Calculated properties

| compound | symmetry | case | theory | remark | atomic volume [A^3/atom] | experimental value |
|---|---|---|---|---|---|---|
| CuMg₃₀NiO₃₂ | P4/mmm, no. 123 | - | r2SCAN+U | - | 9 | - |
| Ti₂Co₃IrPt₂ | C2/m, no. 12 | - | PBEsol | - | 13 | - |
| Mg₂CoZn₂Cu | C2/m, no. 12 | - | r2SCAN-L | - | 15 | - |
| SrCaNiSi | R3m, no. 160 | - | r2SCAN+rVV10 | - | 28 | - |
| PdPt7Zn3 | Cm | - | r2SCAN | - | 15 | - |
| Ta₄AlC₂P | P6̄m2, no. 187 | - | r2SCAN | - | 14 | - |
| BeHg₃Te₄ | P3m1, no. 156 | - | SevenNet-0 (machine-learned potential) | - | 33 | - |
| V₃FeCo₄ | I4/mmm, no. 139 | at 5 gigapascals | PBEsol | - | 11 | - |
| VIr2Zn | P4/mmm | at 4 GPa | r2SCAN+D3(BJ) | - | 13 | - |
| Pt₂CrTiO₆ | Pm, no. 6 | - | r2SCAN+U | - | 11 | - |
| Ag₂CdSiS₄ | P2₁/c, no. 14 | - | r2SCAN | - | 22 | - |
| InGaAl₂P₄ | P4̄m2, no. 115 | - | PET-OMAD-S (machine-learned potential) | - | 22 | - |
| ScC₂ | C2/c, no. 15 | - | PET-OMat-S (machine-learned potential) | - | 12 | - |
| Ca₂PtZn₄Ge₃ | P4̄m2, no. 115 | - | r2SCAN | - | 19 | - |
| InGa4P5 | I-4m2 | - | PBEsol | - | 21 | - |
| HfZr2TiN4 | Cmmm | - | MACE-MPA-0 (machine-learned potential) | - | 12 | - |
| ZrIr₅Al₄ | P4/mmm, no. 123 | - | r2SCAN | - | 14 | - |
| ScTiHf₂Pd₁₂ | I4/mmm, no. 139 | -1% [100] uniaxial strain | SOGGA | - | 15 | - |
| UN | Fm3̄m, no. 225 | - | optB86b-vdW | - | 14 | volume = 14.62 Å³/atom (diffraction) |
| Cu₃Ag₄ | I4/mmm, no. 139 | - | r2SCAN | - | 15 | - |
| La₃Rh₂CuIn₃ | P6̄2m, no. 189 | - | r2SCAN | - | 23 | - |
| EuMg₂Au | Cmcm, no. 63 | - | r2SCAN | - | 25 | - |
| Ru₅Ga | Cmmm, no. 65 | - | MACE-MPA-0 (machine-learned potential) | - | 14 | - |
| InSbTe₃ | Pnma, no. 62 | - | r2SCAN+rVV10 | - | 35 | - |
| YAgIn | P6̄2m, no. 189 | - | r2SCAN | - | 23 | - |
| CrP4 | Immm | - | SCAN+rVV10 | doubtful | 19 | - |
| MgY2O4 | Cmcm | - | MACE-MPA-0 (machine-learned potential) | - | 13 | - |
| Ta2Ni2Rh | P4/mbm | - | r2SCAN | - | 14 | - |
| Zn₇HfPO₄N₅ | Cc, no. 9 | - | HSE06 | - | 12 | - |
| Sc₄ZrO₄ | I4/m, no. 87 | - | r2SCAN | - | 12 | - |
| Sn₇S₅SeTe | R3m, no. 160 | - | MACE-MPA-0 (machine-learned potential) | - | 27 | - |
| AlAuB₄ | P6/mmm, no. 191 | - | WC | - | 9 | - |